First-principles data

Compound & Space group & Case & Functional & Remark & Result & experiment \\
\hline
hexagonal BaCu$_2$Al & P6$_3$/mmc, #194 & - & DFT (r2SCAN) & - & formation energy per atom -0.23 eV/atom & - \\
hexagonal gallium mononitride & - & +4.5% shear deformation between [11$\bar{2}$0] and [1$\bar{1}$00] & DFT (r2SCAN) & without LO-TO splitting & ω$_{max}$(Γ) 696 cm^-1 & unstrained GaN (P63mc): highest zone-centre phonon 692 cm⁻¹ (300 K, inelastic x-ray scattering) \\
rhombohedral YSc$_2$MgGa$_4$ & R$\bar{3}$m, #166 & - & DFT (r2SCAN) & - & number of electrons in occupied 4p states per Ga atom 2.4; centre of gravity of the occupied Ga 4p states with respect to the Fermi energy -2.61 eV & - \\
NaCaPO4 & Pnma & - & an estimate of Ce³⁺'s light (PBEsol ΔSCF and a learned potential's force constants) & - & predicted Stokes shift ΔS of the Ce³⁺ activator 0.25 eV; estimated PL linewidth of each Ce(III) doublet component at room temperature 207 meV & - \\
KPdCmO3 & C2/m & - & DFT (r2SCAN) & - & electron effective mass 0.55 mₑ & - \\
tetragonal CrNi$_9$Ge$_2$ & P4/mmm, #123 & - & DFT (r2SCAN) & - & abs(C$_Q$) for Ge 1.60 MHz; highest ν$_{NQR}$(Ge) 0.266 MHz & - \\
Ti2Co & Fd-3m & u: 6.6, double counting: fixed, bands: pbesol, kelvin: 600 & PBEsol+DMFT at 600 K with U = 6.6 eV and a fixed double counting & - & relative DMFT spectral weight of the magnetic ions at the poorer gap edge (taken as 0 for no gap or a gap set by a wide band) 0.00 % & - \\
Mg2Si & Fm-3m & electrons & HSE06 + spin-orbit coupling & - & 300 K Seebeck coefficient when doped to 1e+18 carriers per cubic centimeter -427 μV K⁻¹; 300 K Seebeck coefficient when doped to 1e+19 carriers per cubic centimeter -236 μV K⁻¹; 300 K Seebeck coefficient when doped to 1e+20 carriers per cubic centimeter -93 μV K⁻¹; 300 K Seebeck coefficient when doped to 1e+21 carriers per cubic centimeter -41 μV K⁻¹ & - \\